Computed values

(110) thiospinel CuZr2S4 surface, outermost layer ZrS2, subsurface CuZrS2 / DFT (r2SCAN) / work function 4.7 eV
HfTa3C4 (space group R-3m, No. 166) / DFT (r2SCAN) / shear modulus 227 GPa / Young's modulus 550 GPa
Al16Sn7VO32 (space group Cm) / DFT (r2SCAN) / bulk modulus 71 GPa
Sc3NiZn2 (space group P-3m1, No. 164), pressure: 9 GPa / DFT (r2SCAN) / calculated band gap 0.0 eV
MgCd3S2Se2 (space group Fmm2) / DFT (PBEsol) / hole mass (harmonic mean over directions) 0.323 m_e
HgZnTe2 (space group P-4m2), at 300 K / r2SCAN+rVV10 / lattice thermal conductivity 1.5 W/(m K) / isotopically pure lattice thermal conductivity 1.5 W/(m K) / lattice thermal conductivity in 100 nm grains 1.1 W/(m K) / lattice thermal diffusivity 1.1 mm²/s / isochoric heat capacity 1.29 MJ/(m³ K) / heat capacity weighted anharmonic linewidth percent of frequency 4.0
Zn3Ti2O7 (space group Cmc21, No. 36) / DFT (r2SCAN) / strongest Raman line 206 cm-1 / strongest Raman line percent of area 14 / strongest Raman line efficiency 980 ×10⁻⁹ per cm per sr / total Raman efficiency 7200 ×10⁻⁹ per cm per sr / mean electronic permittivity 5.74
Ca3Rh4Ge4 (space group I-43m, No. 217) / DFT (r2SCAN) / wavelength (dip in reflectance) 540 nm / reflectance (dip in reflectance) 42 %
SrFe2In9 (space group P6/mmm, No. 191) / DFT (r2SCAN) / shear modulus 25.1 GPa / Young's modulus 64.3 GPa / Poisson ratio 0.28 / density 7.11 g/cm³ / hydrostatic bulk modulus 48.9 GPa / universal anisotropy index 0.27
MgMnSe2 (space group Pna21, No. 33) / r2SCAN+rVV10 / spontaneous polarisation 52.3 μC/cm² / switching barrier upper bound 53.9 meV/atom / polar well depth upper bound 4.1 meV/atom / ideal switching field upper bound 22.9 MV/cm / non-polar reference's energy above the crystal 50.8 meV/atom
Mg2Zn2In (space group P4/mbm, No. 127) / DFT (r2SCAN) / field gradient Vzz (Mg) 0.66 ×10²¹ V/m² / field gradient's asymmetry (Mg) 0.50 / quadrupole coupling size (Mg) 3.20 MHz / highest NQR line (Mg) 0.919 MHz / field gradient Vzz (Zn) -2.65 ×10²¹ V/m² / field gradient's asymmetry (Zn) 0.13
Y5Ir2Ag (space group I4/mcm) / DFT (r2SCAN) / energy of formation -0.7 eV per atom
ZnCrTi(PO4)3 (space group R3c, No. 161) / r2SCAN+U and HSE06 / largest shear thickness coupling k2 0.1 % / largest clamped film e31f 0.10 C/m² / largest harvesting figure 0.1 GPa
bismuth antimonate (space group Cm, No. 8) / r2SCAN+D3(BJ) (remark: without LO-TO splitting) / top optical phonon 807 cm⁻¹ [lab value: BiSbO4 (C2/c): highest zone-centre phonon 783 cm⁻¹ (powder, Raman)]
Y3ScAl8 (space group P3m1, No. 156) / DFT (r2SCAN) (remark: metallic, and in good metals electrons carry most of the heat) / bulk over shear modulus 1.28 / longitudinal sound speed 6.90 km/s / transverse sound speed 4.26 km/s / mean sound speed 4.70 km/s / Debye temperature 519 K / minimum lattice thermal conductivity 1.2 W/(m K)
CsBrF2 (space group P63/mmc), on the lattice of CsIF2 / hybrid DFT (HSE06) / calculated band gap 4.8 eV